## Cd2MgLi3P3 in No. 119
DFT (r2SCAN) results
V/N: 19 Å³ per atom

## D022 Ni3V
DFT (PBE) results
V/N: 11 Å³ per atom
measured: volume = 11.31 Å³/atom (diffraction)

## Pd3Pb2S2 in Imma
DFT (PBE) results
V/N: 22 Å³ per atom

## Bi2SnAgK4 in No. 28
r²SCAN+rVV10 results
V/N: 37 Å³ per atom